Simulation summary

rock-salt thorium mononitride (ThN) (space group Fm-3m) | PBEsol | directionally averaged linear coefficient of thermal expansion (CTE) at 300 K 5.633 ppm/°C | mean Gruneisen parameter ⟨γ⟩ (300 K) 1.475 | C_p at 300 K 45.26 J/(mol K) | absolute entropy at 298.15 K 57.00 J/(mol K) [experiment: linear thermal expansion coefficient = 7.38 10⁻⁶/K (rock salt), heat capacity = 45.2 J/(mol K) (298 K), standard entropy = 13.7 cal/(mol K) (298 K, adiabatic calorimetry)]
TiNiPtIn (space group F-43m) | r2SCAN | distance to the convex hull 103 meV/atom | cohesive energy E_c 4.92 eV/atom | total DOS at the Fermi energy 0.82 per eV per atom | Sommerfeld parameter γ from the bare DOS at E_F 7.72 mJ/(mol K²) | density 11.21 g/cm^3 | SOC-corrected formation energy -0.559 eV/atom
tantalum nickel sulfide TaNiS3 (space group P2_1/m) | r2SCAN+rVV10 | distance to the convex hull 105 meV/atom | cohesive energy E_c 5.36 eV/atom | total DOS at the Fermi energy 0.43 per eV per atom | Sommerfeld parameter γ from the bare DOS at E_F 5.10 mJ/(mol K²) | density 5.90 g/cm^3 | SOC-corrected formation energy -0.856 eV/atom
intermetallic TiTaSn, (001) surface slab, film thickness ~7 Å | PBEsol+DMFT | γ 6.243 mJ/(mol K²)
TiZr metallic glass (atomic ratio Ti:Zr = 50:50) | r2SCAN (remark: a learned potential made the glass) | vibrational entropy at 300 K 4.32 k_B per atom | zero-point energy (ZPE) 28.6 meV/atom
hafnium palladium arsenide HfPdAs (space group P-62m) | r2SCAN | C_V at 50 K 31.2 J/(mol K) | C_V at 100 K 54.9 J/(mol K) | C_V at 200 K 68.4 J/(mol K) | C_V at 298 K 72.0 J/(mol K) | C_V at 600 K 74.1 J/(mol K) | C_V at 1000 K 74.7 J/(mol K)
strontium palladium phosphide Sr2Pd6P (space group C2/m) | r2SCAN | distance to the convex hull 79 meV/atom | cohesive energy E_c 4.15 eV/atom | total DOS at the Fermi energy 0.46 per eV per atom | Sommerfeld parameter γ from the bare DOS at E_F 9.81 mJ/(mol K²) | density 8.42 g/cm^3
intermetallic TaVMoRu (space group P4mm) | r2SCAN | distance to the convex hull 50 meV/atom | cohesive energy E_c 6.45 eV/atom | total DOS at the Fermi energy 0.34 per eV per atom | Sommerfeld parameter γ from the bare DOS at E_F 3.16 mJ/(mol K²) | density 11.83 g/cm^3 | SOC-corrected formation energy -0.317 eV/atom
iridium zinc germanide Ir2ZnGe (space group P4/mmm) | r2SCAN | distance to the convex hull 112 meV/atom | cohesive energy E_c 5.08 eV/atom | total DOS at the Fermi energy 0.31 per eV per atom | Sommerfeld parameter γ from the bare DOS at E_F 2.92 mJ/(mol K²) | density 15.71 g/cm^3 | SOC-corrected formation energy -0.156 eV/atom
Cs3Y2HfS6 (space group C2/m) | r2SCAN+rVV10 | distance to the convex hull 50 meV/atom | cohesive energy E_c 5.01 eV/atom | total DOS at the Fermi energy 0.31 per eV per atom | Sommerfeld parameter γ from the bare DOS at E_F 8.8 mJ/(mol K²) | density 4.85 g/cm^3 | SOC-corrected formation energy -1.994 eV/atom
intermetallic WPd4 (space group R-3m) | PBEsol+DMFT | γ 10.980 mJ/(mol K²)
Sr2MgZnBi4 (space group I-4m2) | r2SCAN+rVV10 | distance to the convex hull 10 meV/atom | cohesive energy E_c 2.84 eV/atom | total DOS at the Fermi energy 0.18 per eV per atom | Sommerfeld parameter γ from the bare DOS at E_F 3.36 mJ/(mol K²) | density 7.53 g/cm^3 | SOC-corrected formation energy -0.627 eV/atom
α-Fe2O3 (space group R-3c) | harmonic phonons (r2SCAN+U, with PBEsol+U's Born charges) | phonon entropy at 298 K calculated with r²SCAN+U 85.0 J/(mol K) | phonon heat capacity at 298 K in the harmonic approximation (r2SCAN+U) 95.5 J/(mol K) | lowest phonon frequency at cell-doubling wave vectors (r2SCAN+U, negative if imaginary) 123 cm⁻¹ | r2SCAN+U top-to-bottom frequency ratio of the first phonon gap (1 if gapless) 1 | highest zone-centre mode frequency from r²SCAN+U, neglecting LO–TO splitting 661 cm⁻¹ | lowest phonon frequency ω_min in r2SCAN+U (negative if imaginary, otherwise set to 0) 0 cm⁻¹ [experiment: standard entropy = 90 J/(mol K) (hematite, 298 K), heat capacity = 103.9 J/(mol K) (hematite, 298 K), highest zone-centre phonon = 610 cm⁻¹ (corundum-type alpha, powder, Raman spectroscopy)]
intermetallic YMnFe4 (space group F-43m) | r2SCAN | distance to the convex hull 116 meV/atom | cohesive energy E_c 4.25 eV/atom | total DOS at the Fermi energy 1.16 per eV per atom | Sommerfeld parameter γ from the bare DOS at E_F 16.44 mJ/(mol K²) | density 6.80 g/cm^3
intermetallic Ta2CrRu (space group Fm-3m) | r2SCAN | lowest zone-center optical phonon frequency (negative if imaginary) 168.3 cm⁻¹ | directionally averaged linear coefficient of thermal expansion (CTE) at 300 K 5.459 ppm/°C | mean Gruneisen parameter ⟨γ⟩ (300 K) 1.667 | C_p at 300 K 94.08 J/(mol K) | absolute entropy at 298.15 K 119.44 J/(mol K)
Ba4LaTa10O30 (space group Imm2) | r2SCAN | distance to the convex hull 11 meV/atom | cohesive energy E_c 7.21 eV/atom | total DOS at the Fermi energy 0.10 per eV per atom | Sommerfeld parameter γ from the bare DOS at E_F 10.8 mJ/(mol K²) | density 7.97 g/cm^3 | SOC-corrected formation energy -3.279 eV/atom
CuF3 (space group Im-3) | r2SCAN | C_V at 50 K 10.8 J/(mol K) | C_V at 100 K 35.6 J/(mol K) | C_V at 200 K 67.2 J/(mol K) | C_V at 298 K 81.6 J/(mol K) | C_V at 600 K 94.4 J/(mol K) | C_V at 1000 K 97.6 J/(mol K)
ordered Hf0.5Zr0.5TiAs (space group Cmmm) | PBEsol+DMFT | γ 3.954 mJ/(mol K²)
Y3Ag2Si3 (space group Cmcm) | r2SCAN | distance to the convex hull 43 meV/atom | cohesive energy E_c 4.68 eV/atom | total DOS at the Fermi energy 0.23 per eV per atom | Sommerfeld parameter γ from the bare DOS at E_F 4.32 mJ/(mol K²) | density 5.74 g/cm^3
Y2IrGa8 (space group P4/mmm) | r2SCAN | distance to the convex hull 34 meV/atom | cohesive energy E_c 4.04 eV/atom | total DOS at the Fermi energy 0.34 per eV per atom | Sommerfeld parameter γ from the bare DOS at E_F 8.8 mJ/(mol K²) | density 7.57 g/cm^3 | SOC-corrected formation energy -0.575 eV/atom
Ni2SeTaTe (space group Pnma) | r2SCAN+rVV10 | distance to the convex hull 0.0 meV/atom | cohesive energy E_c 5.18 eV/atom | total DOS at the Fermi energy 0.52 per eV per atom | Sommerfeld parameter γ from the bare DOS at E_F 6.15 mJ/(mol K²) | density 9.08 g/cm^3 | SOC-corrected formation energy -0.502 eV/atom
calcium cobalt phosphide CaCo6P4 (space group P-6m2) | r2SCAN | distance to the convex hull 35 meV/atom | cohesive energy E_c 4.60 eV/atom | total DOS at the Fermi energy 0.39 per eV per atom | Sommerfeld parameter γ from the bare DOS at E_F 10.0 mJ/(mol K²) | density 6.72 g/cm^3
PdSn3 (space group Cmcm) | r2SCAN | distance to the convex hull 156 meV/atom | cohesive energy E_c 3.57 eV/atom | total DOS at the Fermi energy 0.43 per eV per atom | Sommerfeld parameter γ from the bare DOS at E_F 4.08 mJ/(mol K²) | density 8.23 g/cm^3 | SOC-corrected formation energy -0.090 eV/atom
Sr2La4Mg2RuO12 (space group I4/mmm) | r2SCAN | distance to the convex hull 51 meV/atom | cohesive energy E_c 6.06 eV/atom | total DOS at the Fermi energy 0.06 per eV per atom | Sommerfeld parameter γ from the bare DOS at E_F 3.1 mJ/(mol K²) | density 6.25 g/cm^3
intermetallic Zn12InAl6 (space group R-3m) | r2SCAN | distance to the convex hull 107 meV/atom | cohesive energy E_c 2.08 eV/atom | total DOS at the Fermi energy 0.35 per eV per atom | Sommerfeld parameter γ from the bare DOS at E_F 15.4 mJ/(mol K²) | density 5.46 g/cm^3
intermetallic YPd7Zn5 (space group Imm2) | r2SCAN | distance to the convex hull 86 meV/atom | cohesive energy E_c 3.68 eV/atom | total DOS at the Fermi energy 0.30 per eV per atom | Sommerfeld parameter γ from the bare DOS at E_F 9.2 mJ/(mol K²) | density 9.68 g/cm^3
Ba2YMn3O8 (space group P4/mmm) | r2SCAN+U | distance to the convex hull 9 meV/atom | total DOS at the Fermi energy 0.11 per eV per atom | Sommerfeld parameter γ from the bare DOS at E_F 3.6 mJ/(mol K²) | density 6.10 g/cm^3
intermetallic TaNbCrFe (space group F-43m) | r2SCAN | distance to the convex hull 110 meV/atom | cohesive energy E_c 5.57 eV/atom | total DOS at the Fermi energy 0.39 per eV per atom | Sommerfeld parameter γ from the bare DOS at E_F 3.64 mJ/(mol K²) | density 11.02 g/cm^3 | SOC-corrected formation energy 0.058 eV/atom
magnesium chromate (MgCrO4) (space group C2/m) | r2SCAN | C_V at 50 K 16.2 J/(mol K) | C_V at 100 K 43.8 J/(mol K) | C_V at 200 K 84.6 J/(mol K) | C_V at 298 K 106.2 J/(mol K) | C_V at 600 K 133.2 J/(mol K) | C_V at 1000 K 143.4 J/(mol K)
a-Si-Al-B-Sr-O-N (cation ratio Si:Al:B:Sr = 58:15:14:13, N/(N+O) = 0.58) | r2SCAN+rVV10 (remark: a learned potential made the glass) | vibrational entropy at 300 K 1.58 k_B per atom | zero-point energy (ZPE) 104 meV/atom
intermetallic Ba2LaRh (space group P4/nmm) | r2SCAN | distance to the convex hull 48 meV/atom | cohesive energy E_c 3.72 eV/atom | total DOS at the Fermi energy 0.64 per eV per atom | Sommerfeld parameter γ from the bare DOS at E_F 6.04 mJ/(mol K²) | density 4.93 g/cm^3
titanium nickel platinum arsenide Ti3Ni2Pt2As4 (space group Pm) | r2SCAN | distance to the convex hull 67 meV/atom | cohesive energy E_c 4.95 eV/atom | total DOS at the Fermi energy 0.26 per eV per atom | Sommerfeld parameter γ from the bare DOS at E_F 6.7 mJ/(mol K²) | density 9.18 g/cm^3 | SOC-corrected formation energy -0.744 eV/atom